crystal; space group; system; method; remark; result; experiment
cubic Ba4O3; P-43m; H in an interstitial position (H_i), in the growth limit that most favours this defect; r2SCAN+rVV10 with HSE06 band edges; -; "ΔE_f(q = 0) with the Fermi energy at the VBM 0.43 eV; ΔE_f(q = -1) with the Fermi energy at the VBM 0.76 eV"; -
β-MoSi2; P6222; -; DFT (r2SCAN); -; mean atomic volume 13.3 Å³/atom; MoSi2 (I4/mmm): volume = 13.42 Å³/atom (diffraction)
Co5Ni; C2/m; -; DFT (r2SCAN); -; B_0 215 GPa; -
monoclinic HfCu2Te3; C2/m; -; r2SCAN+rVV10; -; mean atomic volume 24.5 Å³/atom; volume = 24.42 Å³/atom (diffraction)
beta-MgCl2; P-3m1; temperature: 600 K; r2SCAN+rVV10; -; "cutoff frequency for 50% of the phonon heat transport in 100 nm grains 95 cm⁻¹; cutoff frequency for 90% of the phonon heat transport in 100 nm grains 182 cm⁻¹"; -
rhombohedral HfU3Na4N8; R-3m; -; DFT (r2SCAN); -; VB1–VB2 splitting in the spin channel of the VBM 0.00 eV; -
SrZrN2; R-3m; -; strained cells' stresses (r2SCAN); -; longitudinal elastic modulus (AMSET input) 318 GPa; -
L21 MnCo2Si; -; temperature: 600 K; DFT (r2SCAN); -; "median mean free path (MFP) of heat-conducting phonons 12 nm; median group velocity of heat-carrying phonons 3.3 km/s; median heat-carrier lifetime 4.4 ps"; -
tetragonal TaIrO4; I41md; -; hybrid DFT (HSE06); -; frequency of the lowest Γ-point optical mode (negative values denote imaginary frequencies) 117.7 cm⁻¹; -
rhombohedral InHgAsSe; R3m; vacant In site (VIn), in the growth limit that most favours this defect; r2SCAN+rVV10 with HSE06 band edges; -; "ΔE_f(q = +1) with the Fermi energy at the VBM 2.05 eV; ΔE_f(q = 0) with the Fermi energy at the VBM 2.25 eV; ΔE_f(q = -1) with the Fermi energy at the VBM 2.98 eV"; -
triclinic MgFeVP4O14; P1; -; r2SCAN+U shifted to the HSE06 gap; -; "refractive index at 589 nm for light polarized at 57° to b 1.66; refractive index at 41° from [001] at a wavelength of 589 nm 1.72; refractive index at 589 nm for light polarized at 35° to a 1.74"; -
monoclinic Sn2HgBr6; C2/m; -; r2SCAN+rVV10; -; computed electronic band gap 2.04 eV; -
hexagonal PtIrLa; P-6m2; -; DFT (r2SCAN); -; heat of formation -0.90 eV per atom; -
tetragonal Ga2Se3; I41md; temperature: 300 K; r2SCAN+rVV10; -; "3rd-order/2nd-order force ratio in percent for thermal displacements with classical statistics 19; percent of heat-carrying phonon scattering due to four-phonon processes 24; percentage contribution of tunneling to thermal conductivity 3"; -
orthorhombic GaCo3; Immm; -; DFT (r2SCAN); -; DOS(E_F) 0.60 per eV per atom; -
Ba2AuP; Fm-3m; (110) surface, 11.0 Å film; PET-MAD-S 1.6+D3(BJ) (machine-learned potential); -; surface formation energy 0.71 J/m²; -
delta-WN; -; -; DFT-LDA; -; mean atomic volume 9.8 Å³/atom; volume = 10.23 Å³/atom (diffraction)
Sr2PdGa10; I4/mmm; (101) surface, 8.6 Å film; r2SCAN+rVV10; -; work function φ 4.08 eV; -
MgZrRh; Pnma; -; DFT (r2SCAN); metallic, and in good metals electrons carry most of the heat; "bulk/shear modulus ratio 2.69; compressional wave velocity 5.03 km/s; v_t 2.51 km/s; average elastic wave velocity v_m 2.81 km/s; Debye characteristic temperature 319 K; minimum lattice thermal conductivity κ_min 0.81 W/(m·K)"; -
orthorhombic PtNiCoNb; Pmmm; -; r2SCAN+SOC; -; "MAE per unit volume 0.54 MJ/m³; magnetocrystalline anisotropy energy 0.18 meV per magnetic atom"; -
Ba2CaTe3; P-3m1; -; r2SCAN and r2SCAN+rVV10; -; "high-frequency dielectric constant ε_∞ 5.64; lattice contribution to the permittivity ε_latt 5.72; RI 2.37; double refraction 0.015; R (below E_g) 0.166; electronic polarizability volume 34.1 Å³ per formula unit"; -
KZn13; Fm-3c; -; DFT (r2SCAN); -; "average QTAIM charge of K 0.74 e; average QTAIM charge of Zn -0.06 e"; -
monoclinic MgBa2Si2O7; -; -; DFT (r2SCAN); -; "Mg NQCC (absolute value) 6.54 MHz; highest Mg NQR frequency 1.86 MHz; electric field gradient V_zz at Si 3.49 ×10²¹ V/m²; EFG asymmetry parameter η at the Si site 0.54"; -
monoclinic In2O3; C2/m; -; DFT (PBEsol); without LO-TO splitting; maximum zone-center phonon frequency (no LO-TO splitting) 627 cm⁻¹; In2O3 (cubic bixbyite, Ia-3): highest zone-centre phonon = 636.2 cm⁻¹ (single crystal, 10 K, Raman spectroscopy)
rhombohedral HgBi3Ba4O12; R-3c; -; r2SCAN+rVV10; -; "transparency bandwidth above the lowest plasmon energy 0.00 eV; hyperbolic bandwidth 0.00 eV; C* (CIE L*C*h) 6; CIE 1976 lightness (L*) 48; a* -2; yellowness (b*) -6"; -
cubic perovskite CoRbF3; -; -; hybrid DFT (HSE06); -; computed E_g (direct) 5.14 eV; -
cubic RuLa3Sr; Pm-3m; -; DFT (r2SCAN); -; "Drude plasma energy ħΩ_p 2.88 eV; √⟨v_F²⟩ 3.91 ×10⁵ m/s; resistivity–mean free path product (ρλ) 24.7 ×10⁻¹⁶ Ω m²"; -
triclinic Sb2F13; P-1; -; r2SCAN+rVV10; -; "Drude plasma energy ħΩ_p 0.48 eV; √⟨v_F²⟩ 0.48 ×10⁵ m/s; resistivity–mean free path product (ρλ) 113 ×10⁻¹⁶ Ω m²; plasma frequency along the direction where it is lowest 0.21 eV; largest principal plasma frequency 0.62 eV; ρλ along the most favorable axis 71.5 ×10⁻¹⁶ Ω m²"; -
Y3Pd3Al; Cmcm; -; DFT (r2SCAN); -; computed electronic band gap 0.00 eV; -
monoclinic Mn3O10Se3; C2/m; -; DFT (r2SCAN); the magnetic order is undecided; magnetic moment 0.20 μ_B/atom; -
monoclinic Ir3Ta2MgSb3; Cc; vacant Mg site (VMg), in the growth limit that most favours this defect; r2SCAN with HSE06 band edges; -; "ΔE_f(q = 0) with the Fermi energy at the VBM 1.89 eV; ΔE_f(q = -1) with the Fermi energy at the VBM 1.95 eV; ΔE_f(q = -2) with the Fermi energy at the VBM 2.17 eV"; -
Ba2LaCu5S6; C2/m; -; DFT (r2SCAN); -; "high-frequency dielectric constant ε_∞ 7.19; lattice contribution to the permittivity ε_latt 7.80; RI 2.68; double refraction 0.166; R (below E_g) 0.209; electronic polarizability volume 47.0 Å³ per formula unit"; -